silver tantalate/lanthanum gallate heterojunction on LaGaO3(001) by a dielectric-dependent hybrid + spin-orbit coupling → valence-band edge of the first layer above that of the second layer 0.702 eV, calculated band gap of the first layer 3.266 eV, calculated band gap of the second layer 5.822 eV
hexagonal MoRhIr6 (#187) by DFT-r2SCAN → interband imaginary permittivity ε″ at 3 eV 28, interband imaginary permittivity ε″ at 5 eV 11
monoclinic IrSi(100) (#14), 16.8 Å thick layer by DFT-PBEsol → vacuum work function 5.0 eV [experiment: IrSi (Pnma): work function 5.08 eV (photoemission in UHV)]
hexagonal LaNi4B(10-12) (#191), spin polarisation off by DFT-r2SCAN → vacuum work function 3.7 eV
hexagonal CaBe3O4 (#190) by DFT-r2SCAN → average volume per atom 10 A^3/atom
triclinic MgNiP2O7 (#2) by r2SCAN+U → abs(C_Q) for Ni 32.3 MHz, highest ν_NQR(Ni) 16.3 MHz
Mg2Ni2In3 (C2/m) by DFT-r2SCAN → incompressibility 79 GPa
orthorhombic Rb3NbPo2Se2 (#42) by r2SCAN+rVV10 → average volume of rubidium atoms by Bader partitioning 30.9 Å3, average volume of niobium atoms by Bader partitioning 17.9 Å3, average volume of polonium atoms by Bader partitioning 59.2 Å3, average volume of selenium atoms by Bader partitioning 46.2 Å3
cubic Sr2NiWO6 by r2SCAN+U → nickel 3d occupation number per atom 8.2, Ni 3d-band center vs. VBM (occupied states) -2.16 eV, tungsten 5d occupation number per atom 3.0, W 5d-band center vs. VBM (occupied states) -4.39 eV, oxygen 2p occupation number per atom 5.1, O 2p-band center vs. VBM (occupied states) -2.35 eV
tetragonal LaCuAl5 (#123) by vdW-DF → calculated electronic band gap 0.0 eV
orthorhombic RbKCu2C4 (#47), periodic 2/2 multilayer by PET-OMat-S (machine-learned potential) → incompressibility 31 GPa
Fm-3m Be2C(111) on R-3m NaInSe2(01-12) by r2SCAN+rVV10 with HSE06 band edges → valence-band edge of the film above that of the substrate 1.45 eV, conduction-band edge of the film above that of the substrate 1.57 eV
CuBeSe2 (I-42d), +1% uniaxial strain along [110], other dimensions held by PBEsol+DMFT → largest long-lived d-shell local moment in the paramagnetic state 0.035 Bohr magnetons, max. instantaneous d moment 0.452 Bohr magnetons, mass enhancement m*/m 1.018
orthorhombic K2NaScBi2 (#72) by r2SCAN+rVV10 → energy offset between the first and second valence bands 0.63 eV
rhombohedral ordered In0.5Al0.5N (#166), biaxially strained by +1.6% in the (11-20) plane, cell otherwise fixed by DFT-HSE06 → calculated minimum direct energy gap 3.165 eV [experiment: In0.5Al0.5N (alloy, wurtzite, P63mc): optical gap 2.56 eV (film, sputtered on sapphire, degenerate n-type 10^20-10^21 cm-3, Burstein-Moss shifted)]
monoclinic K2NdP2S7 (#14) by r2SCAN+rVV10 → ΔH_f -1.2 eV/atom